When zinc-blende SnGe ((001) biaxial strain, ε = -3%) is calculated with PBEsol, the K0 is 62 GPa.
Experimentally, Rb2CuCl4 (Cmce) has a volume of 28.70 Å³/atom (diffraction). When Rb2CuCl4 (space group Cmce) is calculated with r2SCAN, the V/N is 29 Å³ per atom.
We ran r2SCAN on Li2WO4-IV (space group C2/c) and found that its density ρ is 6.04 g/cm^3, its E_compound − E_competing phases is 7 meV atom⁻¹ and its cohesive energy per atom is 5.63 eV per atom.
We ran r2SCAN+rVV10 on ZnNaP (space group #194) (remark: without LO-TO splitting) and found that its highest optical phonon frequency at Γ is 349 1/cm.